DFT results

1. Ag₃Y₃La₂ (Immm, No. 71): r2SCAN meta-GGA compression modulus 52 GPa
2. cubic BaF₂(111) with a tetragonal Sn(110) overlayer, fit 3: r2SCAN+rVV10 smallest cross-interface atomic separation 2.46 Å, interface dipole 0.715 eV
3. cubic spinel cadmium chromite: r2SCAN+U volume per atom 11.5 Å³ per atom [experiment: volume 11.34 Å³/atom (diffraction)]
4. InMnF₅ (C2/c, No. 15): r2SCAN+U (remark: elastically unstable) elastic stiffness C44 -14.1 GPa, elastic stiffness C55 46.8 GPa, elastic stiffness C66 2.8 GPa, elastic stiffness C15 43.2 GPa, elastic stiffness C25 -20.2 GPa, elastic stiffness C35 -12.5 GPa
5. Sr₂TiO₉P₂ (Cc, No. 9), oxygen self-interstitial (Oᵢ): r2SCAN with HSE06 band edges emission FWHM at room temperature for electron capture in charge state +1 0.80 eV
6. MoBaAsO₆ (P312, No. 149): PBEsol+DMFT largest paramagnetic-state d-shell local moment at long times 0.768 μ_B, maximum instantaneous local moment of a d shell 1.632 μ_B
7. NiMg₃ (Pnma, No. 62): r2SCAN meta-GGA Mg–Ni nearest-neighbor distance 2.59 Å
8. YLaBr₆ (C2/m, No. 12): r2SCAN+rVV10 volume per atom 35.3 Å³ per atom
9. ordered Na₁.₅Li₁.₅VF₆ (R3̄c, No. 167): r2SCAN+U volume per atom 11.7 Å³ per atom [experiment: Na1.5Li1.5VF6 (Ia-3d): volume 11.94 Å³/atom (diffraction)]
10. Sn₅Pd₄Mg (C2/m, No. 12): r2SCAN meta-GGA Pd 4d orbital occupancy per atom 9.4, centre of gravity of the occupied Pd 4d states with respect to the Fermi energy -3.70 eV, Sn 5s orbital occupancy per atom 1.5, centre of gravity of the occupied Sn 5s states with respect to the Fermi energy -7.63 eV, Sn 5p orbital occupancy per atom 2.6, centre of gravity of the occupied Sn 5p states with respect to the Fermi energy -3.73 eV
11. SnNbHf (I4mm, No. 107): DFT (PBEsol) density of states within about 0.2 eV of the Fermi energy 0.899 states/eV per atom, Fermi-surface average of v_F 2.575 10⁵ m/s, G_H 68.43 GPa, E_Hill 176.9 GPa, C11 195.4 GPa, C12 132.7 GPa
12. C₁₀H₁₀Na₂O₈S₂ (P2₁/c, No. 14): r2SCAN+rVV10 shifted to the HSE06 gap n (E ∥ c, λ = 589 nm) 1.71, refractive index n along [010] at λ = 589 nm 1.84, RI (589 nm, ⊥ bc plane) 1.87
13. ScSF (Pmmn): rev-vdW-DF2 electron effective mass m* 1.91 m_e
14. α-Bi2O2(SeO3) (Aem2), interstitial H: HSE06 hybrid DFT (+1/−1) CTL above the VBM 3.03 eV, (+1/−1) CTL below the CBM 1.03 eV
15. La₂SrTeO₇ (P2₁/c, No. 14): r2SCAN + spin-orbit coupling spin splitting of the valence band 0.00 meV, α (VB spin splitting) 0.00 eV Å, spin-splitting energy ΔE (CB) 0.00 meV, spin-splitting parameter α of the conduction band 0.00 eV Å
16. Al₃Cu₂Y (P6/mmm, No. 191): r2SCAN meta-GGA shear modulus 78.5 GPa, Young's modulus (Y) 190 GPa, Poisson's ratio σ 0.21, density 5.00 g/cm^3, bulk modulus −V(∂P/∂V) 108 GPa, universal elastic anisotropy index 0.06